DFT results

Formula & Symmetry & System & Method & Remark & Result & lab value \\
\hline
orthorhombic tungstic oxide & Pbcn, No. 60 & at 4 GPa & MACE-MPA-0 (machine-learned potential) & - & volume 13.4 Å³ per atom & WO3 (P21/c) at ambient pressure: volume = 13.24 Å³/atom (diffraction) \\
CuMgF$_{6}$ & R$\bar{3}$, No. 148 & - & r2SCAN + SOC & - & magnetic anisotropy constant 0.22 MJ/m³; magnetic anisotropy energy 0.12 meV per magnetic atom & - \\
GdMoN$_{3}$ & Cmcm, No. 63 & - & PBEsol+SOC & - & computed band gap 0.68 eV & - \\
ZrPTe & Immm, No. 71 & - & r²SCAN & - & absorption of a small sphere in water (400 to 700 nm) 9.0 μm²/μm³; absorption of a small sphere in water (700 to 1350 nm) 4.2 μm²/μm³ & - \\
(110) Ta$_{2}$O$_{2}$(Se$_{2}$O$_{5}$)(SeO$_{3}$)$_{2}$ surface & Pc, No. 7 & - & r2SCAN+rVV10 & may be polar & surface energy 0.69 J/m² & - \\
C$_{26}$H$_{22}$N$_{4}$O$_{6}$ & P$\bar{1}$, No. 2 & - & r2SCAN+rVV10 & - & computed band gap 1.74 eV & - \\
Ca$_{9}$In$_{3}$O$_{2}$ & C2/m, No. 12 & - & r²SCAN & - & electrons outside the atoms per formula unit 0.53 & - \\
MgCd3SSe3 & R3m & -1% biaxial strain in the (0001) plane & PBEsol & - & lowest optical phonon at the zone centre (negative if imaginary) 27.78 cm⁻¹ & - \\
MoRhPdPt & P4mm, No. 99 & - & r²SCAN & - & shear modulus 108 GPa; Young's modulus 282 GPa; Poisson ratio 0.31; density 14 g/cm³; hydrostatic bulk modulus 242 GPa; universal anisotropy index 0.47 & - \\
InMoN2 & P3m1 & - & r²SCAN & - & computed band gap 0.00 eV & - \\
CaPdP$_{2}$O$_{7}$ & Imma, No. 74 & F replacing O, site 8h at 0 0.06 0.7 & r2SCAN with HSE06 band edges & - & transition level above valence band (+1/0) 1.20 eV; transition level below conduction band (+1/0) 1.17 eV & - \\
C$_{5}$H$_{10}$N$_{2}$O$_{7}$P$_{2}$ & P$\bar{1}$, No. 2 & - & r2SCAN+rVV10 & - & mean Bader basin volume (C) 8.9 Å³; mean Bader basin volume (H) 3.5 Å³; mean Bader basin volume (P) 3.5 Å³; mean Bader basin volume (O) 17.1 Å³; mean Bader basin volume (N) 11.8 Å³ & - \\